First-principles data

formula	space group	theory	result	experimental value
tetragonal NaLi2PS4	P-42m, tetragonal	HSE06 hybrid DFT	calculated band gap E_g 4.31 eV	-
rock-salt ZrC	-	AM05	average volume per atom 12.7 A^3/atom	volume = 12.98 Å³/atom (298 K, diffraction)